Computed values

compound	symmetry	case	measured	theory	remark	result
calcite-type AlBO3	R-3c	-	volume 7.91 Å³/atom (diffraction)	r2SCAN+D4	-	volume per atom 7.9 Å^3/atom
cubic Lu3P4Th	Pm-3m	-	-	r²SCAN	-	crystallographic density D_x 8.16 g/cc; ΔE vs. competing phases 31 meV per atom; cohesive energy per atom 5.81 eV/atom; Fermi-level density of states 0.20 per eV per atom
PbTe	-	(010) film, about 8 Å thick	-	HSEsol	-	calculated E_g 0.93 eV
tetragonal Cl7CoW	P42/mmc	-	-	r2SCAN+rVV10	-	crystallographic density D_x 3.42 g/cc; ΔE vs. competing phases 57 meV per atom; cohesive energy per atom 3.55 eV/atom
InAl2P3	Imm2	-	-	PBEsol	-	volume per atom 21.9 Å^3/atom
tetragonal Ag2BaS4Sn	I-42m	-	Ag2BaS4Sn (orthorhombic, I222): band gap 1.77 eV (single crystal)	HSE06	-	calculated E_g 1.30 eV
cubic CsHgI6Sc	F-43m	-	-	r2SCAN+rVV10	-	enthalpy of formation -1.00 eV/atom
Au2BiSn	P-6m2	-	-	MACE-MPA-0 (machine-learned potential)	-	frequency of the lowest Γ-point optical mode (negative values denote imaginary frequencies) 50.12 1/cm
hexagonal CdGaSr	P-6m2	-	-	r²SCAN	-	crystallographic density D_x 5.54 g/cc; ΔE vs. competing phases 57 meV per atom; cohesive energy per atom 2.34 eV/atom; Fermi-level density of states 0.43 per eV per atom
hexagonal CuKSe	P63/mmc	-	-	PBE	-	crystallographic density D_x 4.01 g/cc; ΔE vs. competing phases 12 meV per atom; cohesive energy per atom 3.02 eV/atom
monoclinic Fe2LiO3	P21	-	-	r²SCAN	-	calculated minimum direct band gap 1.19 eV
FeOF	P21/c	-	FeOF (rutile, P42/mnm): density 4.53 g/cm³ (directly observed density)	HSE06	-	calculated minimum direct band gap 4.17 eV; crystallographic density D_x 4.12 g/cc
SrMgSe2	R-3m	-	-	r²SCAN	-	crystallographic density D_x 4.41 g/cc; ΔE vs. competing phases 64 meV per atom; cohesive energy per atom 4.00 eV/atom
rhombohedral InN4Sc2Y	R3m	-	-	PBE	-	calculated lowest direct bandgap 1.565 eV
tetragonal Bi2Eu4O	I4/mmm	-	-	r²SCAN	-	bulk modulus 45 GPa
tetragonal BiCa2H4Mg	P4/mmm	-	-	PBE	-	magnetic moment per atom 0.00 Bohr magnetons per atom
hcp Zn	-	at 8 GPa	-	LDA	-	density of states within about 0.2 eV of the Fermi energy 0.189 states/eV per atom
GdOsH6	P2/c	-	-	r²SCAN	-	crystallographic density D_x 8.63 g/cc; ΔE vs. competing phases 185 meV per atom; cohesive energy per atom 3.51 eV/atom; Fermi-level density of states 0.10 per eV per atom
cubic double perovskite Ba2O6WZn	-	-	highest zone-centre phonon 822 cm⁻¹ (powder, Raman)	HSE06	without LO-TO splitting	highest optical phonon frequency at Γ 837 1/cm
rhombohedral F6OsTl	R-3	-	-	r²SCAN	-	volume per atom 15.8 Å^3/atom
rhombohedral FeIK2O6	R-3m	-	-	r2SCAN+U	-	maximum on-site magnetic moment 3.91 μB; μ_0M_s 0.00 T; energetic preference for ferromagnetism over the lowest-lying alternative ordering -45 meV per magnetic atom
SrZrO3	R-3	-	SrZrO3 (Pnma): density 5.48 g/cm³	r²SCAN	-	crystallographic density D_x 5.03 g/cc; cohesive energy per atom 6.72 eV/atom
CdMgSe2	Cm	-	-	PBEsol	-	electron effective mass m* 0.12 m0
tetragonal KMn2N2Rb	P4mm	-	-	r²SCAN	-	calculated E_g 0.00 eV